Computed values

Crystal, Symmetry, System, observed, Method, Remark, Result
alpha-lithium ferrite, -, -, -, r2SCAN+U, -, density of states effective mass for electrons 1.6 m_e; N_c at 300 K 4.9e+19 cm^-3; CB1–CB2 separation within the CBM spin channel 0.04 eV; energy offset to the CBM of the other spin channel 0.52 eV; effective mass of a hole (m*_h) 2.3 m_e; m_h* (DOS) 2.7 m_e
hexagonal rubidium antimonide, -, -, -, r2SCAN + SOC, "The undoped crystal's own electrons and holes change the coefficient by 10 μV/K or more up to 10¹⁹ per cm³ at 600 K and up to 10²⁰ at 900 K, and the second set's often at heavier doping and lower temperature too. Those values, of which some even have their sign reversed, hang on the gap, and on giving electrons and holes the same relaxation time. r2SCAN usually makes a gap too narrow. HSE06 gives these bands a gap of 0.59 eV", "S (undoped, 300 K) -614 μV K⁻¹; S (undoped, 600 K) -301 μV K⁻¹; S (undoped, 900 K) -214 μV K⁻¹"
SrBa2Ge2, #127, -, -, r²SCAN, -, Bader volume averaged over Ba sites 32.2 Å3; Bader volume averaged over Sr sites 28.5 Å3; Bader volume averaged over Ge sites 40.8 Å3
NaFeW2O8, P2/c, -, "band gap 2.3 eV (powder, optical)", HSE06, -, calculated electronic band gap 3.70 eV
AlIrFeTi, #216, temp. 300 K, -, r²SCAN, -, median mean free path of heat-carrying phonons 91 nm; median v_g (heat carriers) 3.3 km/s; τ_median of heat-conducting phonons 22 ps
PtO2 (platinum dioxide), #166, -, -, r2SCAN+rVV10, -, electron band mass 1.30 m_e
YCeSe3, #63, -, -, r2SCAN+rVV10 shifted to the HSE06 gap, -, calculated absorption onset energy minus bandgap 0.61 eV; direct absorption onset at α = 10 μm⁻¹ 3.49 eV; direct optical absorption coefficient α at λ = 589 nm 2.8 per μm; photovoltaic efficiency limit of a 0.5 μm film from direct optical transitions 14.2 %
SnScSe3, #36, -, -, HSE06 + SOC, -, relaxation-time-normalized electrical conductivity of the undoped crystal at 300 K 140 ×10¹⁸ per Ω m s; relaxation-time-normalized electrical conductivity of the undoped crystal at 600 K 140 ×10¹⁸ per Ω m s; relaxation-time-normalized electrical conductivity of the undoped crystal at 900 K 140 ×10¹⁸ per Ω m s
(113) BaLaCuO5B surface, #100, -, -, r²SCAN, may be polar, surface energy γ 1.06 J/m2
CeNa3F7, #8, -, -, HSE06, -, calculated electronic band gap 5.12 eV
SnCu2MgTe4, #121, -, -, PET-OMat-S+D3(BJ) (machine-learned potential), -, lowest Γ-point phonon frequency excluding acoustic modes (imaginary reported as negative) 37.15 cm^-1
Ac4N2Se3, #12, -, -, HSE06, doubtful: it relaxed to a cell whose proportions differ from the given one's by over 8%, calculated smallest direct gap 2.303 eV; m_h* (harmonic average over directions) 1.163 m_e